Computed values

Ti3Ru2Cu (P4/mmm) by DFT (PBEsol) → density of electronic states g(E) within roughly 0.4 eV on either side of the Fermi level 0.680 states/eV per atom
Y3Ni7B2 (#194) by DFT (r2SCAN) → CIELAB lightness L* 79, redness (a*) 2, b* (CIELAB color) 1, colour coordinate C* (CIELAB) 3
BeCr2O4 (#227), (100) surface plane by DFT (r2SCAN) → E_vac − E_VBM 4.88 eV
Sc2RhZn (#123) by DFT (r2SCAN) → V/N 17.5 Å^3/atom
Cs3Cu2HgCl9 (#164) by r2SCAN+U+rVV10 → formation energy per atom -1.39 eV/atom
Ca2CrAsO6 (#11) by r2SCAN+U → linear pressure coefficient of E_g 12.1 meV/GPa, calculated volumetric deformation potential of the energy gap -2.21 eV, calculated direct band gap deformation potential ∂E_g,dir/∂ln V -2.38 eV, d ln M/d ln V 0.18, bulk modulus −V(∂P/∂V) 183 GPa
IrSiS (#14), substitutional arsenic impurity at the sulfur site, at the allowed chemical potentials that minimize its formation energy by r2SCAN with HSE06 band edges (remark: further charges may be stable) → formation energy (E_F = E_g/2) 1.13 eV
rock-salt ScS (#225) by TPSS → density of electronic states g(E) within roughly 0.2 eV on either side of the Fermi level 0.518 states/eV per atom, Fermi-surface average of v_F 7.474 10⁵ m/s
V4CrFe (#123) by DFT (r2SCAN) → magnetization 0.032 T, spin polarisation at the Fermi level -32 %
Ni4Pt5Zn (#123) by DFT (r2SCAN) → average interband dielectric loss factor ε″ over the 800–2500 nm band 42
TbPO4 (#141), substitutional magnesium impurity at the terbium site, at the allowed chemical potentials that minimize its formation energy by r2SCAN with HSE06 band edges (remark: further charges may be stable) → formation energy (E_F = E_g/2) -0.33 eV
LuAuAl (P-62m), Au migration by the vacancy mechanism, path: the easiest that leads in all three directions by r2SCAN on a learned potential's paths → E_m (3D) 3.95 eV
Hf3S2SeTe3 (R3) by BEEF-vdW → density of electronic states g(E) within roughly 0.2 eV on either side of the Fermi level 0.166 states/eV per atom
MgMn2Se3 (#71) by DFT (r2SCAN) → Bader partial charge averaged over Mg sites 1.68 e, Bader partial charge averaged over Mn sites 1.20 e, Bader partial charge averaged over Se sites -1.36 e
C40 TaSi2, (21-31) surface plane by DFT (r2SCAN) → surface formation energy 2.28 J m-2
In2(N2H6)F8·2H2O (P-1) by r2SCAN+rVV10 → K_0 54 GPa
Cd2PtBr8 (#12) by r2SCAN+rVV10 shifted to the HSE06 gap → refractive index for 589 nm light polarised at an angle of 26° to the a-axis 2.39, refractive index n_b at 589 nm 2.70, n (λ = 589 nm, E at 29° to c) 3.07
Sc2AuCd (#123) by SevenNet-l3i5 (machine-learned potential) → G_Hill 21.08 GPa, modulus of elasticity (Hill average) 57.78 GPa, c11 98.09 GPa, c12 67.72 GPa, c13 65.48 GPa, c33 81.21 GPa
La3FeC3 (#63) by DFT (r2SCAN) → worst-axis ρ_0λ 74.8 ×10⁻¹⁶ Ω m²
BaSrNb2O6 (#123) by DFT (r2SCAN) → C11 357 GPa, C12 103 GPa, C13 102 GPa, C33 360 GPa, C44 76.2 GPa, C66 78.3 GPa
MgZn4S3Se2 (#160), under uniaxial strain of +2.4% in the [1-100] direction by PET-OMat-S (machine-learned potential) → elastic strain energy 2.987 meV per atom, uniaxial stress (tension positive) 1.801 GPa
Sr3CoTaO7 (#42) by r2SCAN+U → energy above the convex hull 40 meV per atom, mass per unit volume 6.27 g cm⁻³, ΔE_f with SOC -2.875 eV/atom
Eu6RuO12 (#148) by DFT (r2SCAN) → Drude plasma energy ħΩ_p 0.68 eV, root-mean-square Fermi velocity 0.63 ×10⁵ m/s, product of electrical resistivity ρ and carrier mean free path λ 72.5 ×10⁻¹⁶ Ω m², minimum plasma frequency 0.58 eV, maximum Drude plasma frequency 0.73 eV, ρ × λ (best axis) 63.1 ×10⁻¹⁶ Ω m²
chalcopyrite-type ZnSnP2, under biaxial strain of +2% in the (001) plane by MGGAC → calculated bandgap energy 1.75 eV; vs measured: unstrained ZnSnP2 (chalcopyrite, I-42d): band gap 1.64 eV (photoelectrochemical measurement)
La5Ga3 (#130) by DFT (r2SCAN) → mean La Bader volume 28.6 Å³, mean Ga Bader volume 32.4 Å³
zinc-blende ZnO, under uniaxial strain of -1.6% in the [110] direction by DFT (r2SCAN) → frequency of the lowest Γ-point optical mode (negative values denote imaginary frequencies) 387.9 1/cm
Ti3GaC (#10) by DFT (r2SCAN) → Im ε_inter at ħω = 3 eV 15, Im ε_inter at ħω = 5 eV 11
Rb2BrF7 (#15) by r2SCAN shifted to the HSE06 gap → refractive index at 589 nm for light polarized along a 1.69, refractive index at 589 nm normal to the ab plane 1.77, refractive index n_b at 589 nm 1.78
Sr5Ru4O15 (#165) by r2SCAN shifted to the HSE06 gap → long-wavelength index of refraction 2.72, clamped-ion dielectric permittivity ε(∞) 7.39, index of refraction at 589 nm 3.71, birefringence in the long-wavelength limit 0.059, birefringence value (Δn) at λ = 589 nm 0.055, photon energy at which the direct absorption coefficient reaches 1 μm⁻¹ 1.93 eV
Hf6MnFe5 (#71) by DFT (r2SCAN) → manganese electric field gradient (V_zz) -0.51 ×10²¹ V/m², EFG asymmetry (Mn) 0.19, Mn quadrupolar coupling magnitude 4.05 MHz, highest ν_NQR(Mn) 1.21 MHz
thallium(0001)–molybdenum disilicide (001) interface by r2SCAN+rVV10 → work of interfacial separation per unit area 1.44 J m-2, W_ad (capped at 2γ_metal) 0.94 J m-2, wetting angle 0 °, interface spacing 2.27 angstrom
Sr2MgAsP (#36) by r2SCAN+rVV10 → C11 102 GPa, C12 27.8 GPa, C13 28.8 GPa, C22 77.9 GPa, C23 30.9 GPa, C33 69.9 GPa